DFT results

1. AsMn$_2$ (space group P4/nmm, #129), double counting: fixed, kelvin: 600: PBEsol+DMFT at 600 K with a fixed double counting, paramagnetic PM-state E$_{gap}$ (DMFT) 0.0 eV, maximum single-axis long-lived local moment of the paramagnetic phase from DMFT 3.7 μ_B, maximum DMFT instantaneous local moment √⟨m_z²⟩ 3.82 μ_B
2. KLiF2 (space group P4/mmm): r2SCAN V/N 15.1 A^3/atom
3. O$_4$RuTi (space group P$\bar{4}$2$_1$m, #113), uniaxially strained by +1% along [001]: PBE unit-cell parameter a 4.648 Å, lattice parameter c 5.937 Å, density ρ 5.513 g/cm^3, mean nearest-neighbour (NN) spacing 1.945 Å, shortest Ti–neighbor distance in the first coordination shell 1.942 Å, longest Ti–neighbour distance in the first coordination sphere 2.036 Å
4. CeCs$_2$F$_6$ (space group Fm$\bar{3}$m, #225): r2SCAN shear modulus 4 GPa, elastic modulus 10 GPa
5. AlBeRe$_2$Si$_2$ (space group P4mm, #99): r2SCAN (remark: the magnetic order is undecided) highest magnetic moment on any atom 0.21 μ_B, saturation magnetic polarisation J$_s$ 0.07 T, absolute spin polarisation at the Fermi level 23 %, energy of the lowest non-ferromagnetic order relative to the ferromagnetic state 0.6 meV per magnetic atom
6. gamma-CMo (space group P$\bar{6}$m2, #187), pressure: 15 GPa: PBE mean density of states in a window of roughly ±0.2 eV centred on E$_F$ 0.205 states/eV per atom, Fermi-surface average of v$_F$ 5.797 10⁵ m/s
7. AuBa$_2$Ga (space group R3m, #160): r2SCAN density ρ 5.43 g/cm^3, crystal binding energy relative to isolated atoms 3.17 eV per atom, Fermi-level density of states 0.637 per eV per atom
8. Cl$_3$NNa$_2$Sr$_2$ (space group R$\bar{3}$m, #166): PBE0 V/N 22.6 A^3/atom
9. MgNi$_2$Sn$_2$ (space group P$\bar{3}$m1, #164): r2SCAN density ρ 7.31 g/cm^3, crystal binding energy relative to isolated atoms 3.75 eV per atom, Fermi-level density of states 0.22 per eV per atom
10. zinc-blende AlP (space group F$\bar{4}$3m, #216), pressure: 1 GPa: LDA directionally averaged hole effective mass (harmonic mean) 0.349 m_e
11. Fe$_2$O$_3$ (space group R$\bar{3}$, #148): r2SCAN energy of the lowest non-ferromagnetic order relative to the ferromagnetic state -248 meV per magnetic atom
12. AlB2-type B$_2$Ta: PET-OMat-S (machine-learned potential) bulk modulus K 292 GPa; vs measured: bulk modulus 336.3 GPa (AlB2-type hexagonal, powder, equation of state from high-pressure X-ray diffraction)
13. β-BO$_7$PZn$_3$: r2SCAN E$_{form}$ -2.11 eV per atom
14. Au$_2$Bi$_2$In (space group P6$_3$mc, #186), spin polarisation off: r2SCAN density ρ 11.79 g/cm^3, crystal binding energy relative to isolated atoms 2.83 eV per atom, Fermi-level density of states 0.42 per eV per atom
15. Cl$_2$O$_2$W (space group Fmm2, #42): r²SCAN+rVV10 E$_{form}$ -1.81 eV per atom; vs measured: Cl2O2W (phase not stated): formation enthalpy -791 kJ/mol, or -1.64 eV/atom (single crystal)
16. OZr$_3$ (space group Pmma, #51): r2SCAN E$_{form}$ -1.52 eV per atom
17. BaK$_3$MgSi (space group P4/nmm, #129), wavelength: 633, thickness: 10: PBEsol spectrally averaged (700–1350 nm) volume-normalised absorption of a small nanosphere in water 21.8 μm² per μm³, imaginary part of the interband dielectric function averaged over 800–2500 nm 7.4
18. rhombohedral double perovskite CrO$_6$OsSr$_2$: r²SCAN+U density ρ 7.16 g/cm^3
19. Zn2Hg2Se3Te (space group Pm), +1.2% uniaxial strain along [100]: PBEsol V/N 26.9 A^3/atom
20. BaP$_4$Pd$_2$ (space group I4/mmm, #139): r2SCAN theoretical electronic band gap 0.00 eV
21. chalcopyrite GeMgP$_2$: HSE06 theoretical direct gap E$_g$^dir 2.08 eV; vs measured: GeMgP2 (sphalerite, F-43m): band gap 2.0 eV
22. 2 nm thick ZrN with Cl-decorated Σ5(210) grain boundaries: PBE copper solution energy E$_{sol}$ 0.866 eV, Cu migration barrier 1.17 eV
23. AgAlCo$_2$ (space group P4/mmm, #123): LDA magnetization M 0.46 μB/atom
24. Al (space group Fm-3m), -1% uniaxial strain along [001]: r2SCAN in-plane ρλ product 5.329 10⁻¹⁶ Ω m², out-of-plane (c-axis) ρλ product 5.508 10⁻¹⁶ Ω m², total energy per atom referenced to zero strain 0.860 meV/atom, uniaxial tensile stress (negative in compression) -1.315 GPa